Computed values

In experiments on MgKF3 (Pm-3m), a = 3.973 Å (perovskite) and the density is 3.2 g/cm³. At the DFT-PBEsol level, perovskite MgKF₃ shows an a-axis lattice constant of 3.985 Å, a crystal density of 3.160 g cm⁻³ and a mean NN distance of 2.157 Å.

According to PET-MAD-S 1.6 (machine-learned potential), fluorite-type LaH₂ (+0.5% equibiaxial strain in (001)) has an energy relative to the unstrained structure of 0.180 meV/atom and a mean biaxial stress (tension positive) of 0.422 GPa.

According to HSEsol, BeB₂S₄ in #7 has a theoretical minimum vertical gap between the valence and conduction bands of 3.57 eV, a crystal density of 2.74 g cm⁻³ and a decomposition energy ΔEd (compound minus competing phases) of -16 meV/atom.

At the DFT-r2SCAN level, GaCu₆Ge in #25 shows a B0 of 146 GPa.

At the PET-OMAD-S (machine-learned potential) level, CsCl-type RuSi in Pm-3m (+1.5% uniaxial strain along [110], other dimensions held) shows an energy relative to the unstrained structure of 3.249 meV/atom and a uniaxial stress σ (positive in tension) of 5.524 GPa.

According to DFT-PBE, W₃VZr₂ in #166 has a total magnetic moment per atom of 0.00 Bohr magnetons per atom.

According to DFT-HSE06, CaO₂ in #139 has a theoretical E_gap of 5.00 eV.

Experiment gives KCl (Fm-3m) a bulk modulus of 17.4 GPa (ultrasonic). According to PBE+D3(BJ), rock-salt KCl in Fm-3m has a B0 of 19 GPa.

When ZrPbO3 (Pbam) is measured, the volume is 14.25 Å³/atom (300 K, diffraction). At the DFT-PBEsol level, ZrPbO₃ in #99 shows a mean atomic volume of 14.3 A^3/atom.

According to DFT-PBE, ordered Ta₀.₅Nb₀.₅Mo in #10 has a DOS within ~0.2 eV of EF of 0.690 states/eV per atom and a mean Fermi velocity ⟨vF⟩ of 5.929 10⁵ m/s.

According to PW91, layered LiCoO2 in R-3m (at 1.5 GPa) has a theoretical Eg^dir of 1.202 eV.

According to PET-OMAD-S (machine-learned potential), Cu₂Sc in #139 has a lowest optical phonon frequency at Γ (imaginary shown as negative) of 163.3 cm⁻¹.